DFT results

| formula | symmetry | system | method | remark | result | measured |
|---|---|---|---|---|---|---|
| CdSiN2 | Pna21 | conduction electrons | HSE06 + SOC | - | Seebeck coefficient α for a doping density of 1e+18/cm³ at 300 K -356 μV/K; Seebeck coefficient α for a doping density of 1e+19/cm³ at 300 K -171 μV/K; Seebeck coefficient α for a doping density of 1e+20/cm³ at 300 K -49 μV/K | - |
| CdZn4Se5 | I-4m2 | hole carriers | r²SCAN + SOC | - | highest power factor normalised by the relaxation time at 300 K 6.1 ×10¹⁰ W/(m K² s); highest power factor normalised by the relaxation time at 600 K 14 ×10¹⁰ W/(m K² s); highest power factor normalised by the relaxation time at 900 K 29 ×10¹⁰ W/(m K² s) | - |
| L12-ordered CoPt3 | - | - | r2SCAN | - | elastic constant C11 339 GPa; elastic constant C12 196 GPa; elastic constant C44 118 GPa | C11 297 GPa (L12 ordered (Cu3Au type), single crystal, 300 K, inelastic neutron scattering), C44 102 GPa (L12 ordered (Cu3Au type), single crystal, 300 K, inelastic neutron scattering) |
| SnTe2 | P-3m1 | no spin | r²SCAN+rVV10 | - | crystallographic density D_x 6.41 g cm⁻³; cohesive energy (E_coh) 2.97 eV per atom; electronic density of states at the Fermi level N(E_F) 0.322 per eV per atom | - |
| RbAlF4 | P4/mmm | electrons | HSE06 + SOC | - | highest power factor normalised by the relaxation time at 300 K 3.0 ×10¹⁰ W/(m K² s); highest power factor normalised by the relaxation time at 600 K 8.3 ×10¹⁰ W/(m K² s); highest power factor normalised by the relaxation time at 900 K 15 ×10¹⁰ W/(m K² s) | - |
| Co3RuIr4 | P4/mmm | - | r2SCAN | - | elastic constant C11 554 GPa; elastic constant C12 80.3 GPa; elastic constant C13 222 GPa; elastic constant C33 407 GPa; elastic constant C44 215 GPa; elastic constant C66 135 GPa | - |
| InGaAlSb3 | Imm2 | V_Sb, site 2b, x/a = 0, y/b = 0.5, z/c = 0.91 | r²SCAN+rVV10 with HSE06 band edges | further charges may be stable | unpaired-electron count n_unp at a net charge of +1 0.00; unpaired-electron count n_unp at a net charge of -1 0.00; unpaired-electron count n_unp at a net charge of -2 1 | - |
| Mo2Fe3Co | P63/mmc | - | r2SCAN | - | unscreened Drude plasma frequency ħω_p 2.91 eV; minimum Drude plasma frequency over polarization directions 2.77 eV; lowest bulk plasmon energy 9.65 eV; percentage of solar radiation absorbed by an opaque slab 38 %; VLT (10 nm film) 12 %; hyperbolic bandwidth 0.00 eV | - |
| LiY2CrO6 | P21/c | - | r²SCAN + SOC | - | spin magnetization 0.11 T | - |
| Ca3Ga4O9 | Cmm2 | - | r2SCAN | - | Kurtz–Perry effective second-harmonic generation coefficient d_KP 0.41 pm/V; maximum SHG coefficient d for parallel pump and harmonic polarizations 0.59 pm/V; nonlinear optical Miller delta δ_M 0.035 pm/V | - |
| Na2S4O6·2H2O | C2 | - | r2SCAN | - | effective mass of electrons 1.50 m₀ | - |
| SrCaNi | P21/m | - | r²SCAN+rVV10 | - | calculated band-gap energy 0.00 eV | - |
| V4Al23 | P63/mmc | - | r2SCAN | metallic, and in good metals electrons carry most of the heat | B/G 1.63; longitudinal sound velocity v_L 7.82 km s⁻¹; shear sound velocity 4.55 km s⁻¹; v_m 5.04 km s⁻¹; Debye temperature 599 K; theoretical minimum κ_L 1.5 W m⁻¹ K⁻¹ | - |
| BeHgS2 | Pmn21 | - | PBEsol | - | hole conductivity effective mass (directional harmonic mean) 0.915 m₀; arithmetic mean of the Voigt and Reuss shear moduli 32.21 GPa; isotropic Young's modulus in the Voigt–Reuss–Hill (VRH) scheme 84.12 GPa; energy relative to the P-4m2 phase -13.70 meV per atom; Hill-averaged Poisson ratio 0.306 | - |
| calcite-type ScBO3 | R-3c | - | r2SCAN | - | S11 + S12 at 0 K 2.77 1/TPa; s13(0 K) -1.44 1/TPa; s33(0 K) 6.26 1/TPa | - |
| CaBi4O9 | P2/c | - | r2SCAN | - | m_h* along b 1.8 m₀; hole effective mass m_h* at 5° from [100] 2.4 m₀; valence-band hole effective mass at an angle of 5° to the reciprocal axis c* 6.9 m₀ | - |
| Rb4AmF10 | C2/m | - | r²SCAN shifted to the HSE06 gap | - | calculated absorption onset energy minus bandgap 0.79 eV; direct absorption onset at α = 10 μm⁻¹ 3.48 eV; coefficient of direct absorption for 589 nm light 0.00 per μm; ideal solar conversion efficiency of a 0.5 micron thick PV cell without phonon-assisted absorption 2.3 % | - |
| CeIr2Ge2 | P4/nmm | - | r2SCAN | - | shear modulus 61.5 GPa; Young's modulus 163 GPa; Poisson's ratio 0.33; crystallographic density D_x 12.2 g cm⁻³; B 159 GPa; A_U 0.04 | - |
| Nb2VSb | P42/mmc | - | r2SCAN | - | magnetization M 0.00 Bohr magnetons per atom | - |
| PdAg2Au9 | P4/mmm | - | r2SCAN | metallic, and in good metals electrons carry most of the heat | B/G 5.68; longitudinal sound velocity v_L 3.28 km s⁻¹; shear sound velocity 1.24 km s⁻¹; v_m 1.40 km s⁻¹; Debye temperature 162 K; theoretical minimum κ_L 0.48 W m⁻¹ K⁻¹ | - |
| RuB | P-6m2 | - | r2SCAN | - | average volume per atom 10.1 Å3/atom | - |
| RbLiF2 | C2/c | (010) surface, ending in 2 Li over F, from the bulk band edges | r2SCAN | - | conduction band minimum below the vacuum level -0.17 eV | - |
| MgMoCu2 | P4/mmm | - | PET-OMAD-S (machine-learned potential) | - | stiffness matrix element C44 105.2 GPa; Hill-averaged Poisson ratio 0.327; aggregate compressional wave velocity V_P 5.234 km s⁻¹; S-wave velocity of the polycrystalline material 2.654 km s⁻¹; Debye temperature from elastic constants 369.0 K | - |
| Zr5CdPb3 | P63/mcm | - | the Boltzmann equation for a metal (on r²SCAN's electron-phonon coupling, with PBEsol's spin-orbit correction) | - | electronic mean free path ℓ at T = 300 K from r²SCAN, with any spin–orbit coupling correction included 2.7 nm; r2SCAN electron-phonon resistivity at 300 K, SOC-corrected where applicable 95.58 μΩ·cm; 300 K resistivity of 8-nm-wide square nanowires from r2SCAN, corrected for spin-orbit interaction where applicable 51.4 μΩ·cm; τ_Drude (300 K, r2SCAN, SOC-corrected where applicable) 8.1 fs; resistivity anisotropy ρ_max/ρ_min 4.79; minimum eigenvalue of the electron-phonon resistivity tensor ρ_e-ph at 300 K 45.15 μΩ·cm | - |
| P3121 GeO2 (10-11)/P42/mnm TiO2 (100) stack | - | - | r²SCAN+rVV10 | - | minimum interfacial distance 1.77 Å | - |
| a-B0.68Y0.17Si0.15O1.575 | - | - | r²SCAN+rVV10 | a learned potential made the glass | average Born effective charge of B 2.30 e; average Born effective charge of O -1.69 e; average Born effective charge of Si 3.27 e; average Born effective charge of Y 3.64 e | - |
| Ba2OTe | P4/nmm | O vacancy, in the growth that favours it most | r²SCAN+rVV10 with HSE06 band edges | further charges may be stable | formation energy (E_F = E_g/2) -1.22 eV | - |
| Na3CeV2Se6 | C2/m | - | HSE06 | - | calculated band-gap energy 1.57 eV | - |
| AlReO4 | P2/c | - | r2SCAN | - | magnetization M 0.00 Bohr magnetons per atom | - |
| MgHfZrIn | P4/nmm | - | r2SCAN | - | average Bader charge of Mg 1.27 e; average Bader charge of Hf 0.47 e; average Bader charge of Zr 0.06 e; average Bader charge of In -1.80 e | - |
| PdAl | P213 | - | r2SCAN | without LO-TO splitting | top zone-centre optical mode 339 1/cm | - |
| antifluorite Mg2C | - | (110) biaxial strain, ε = +0.75% | r²SCAN+D4 | without LO-TO splitting | top zone-centre optical mode 421 1/cm | - |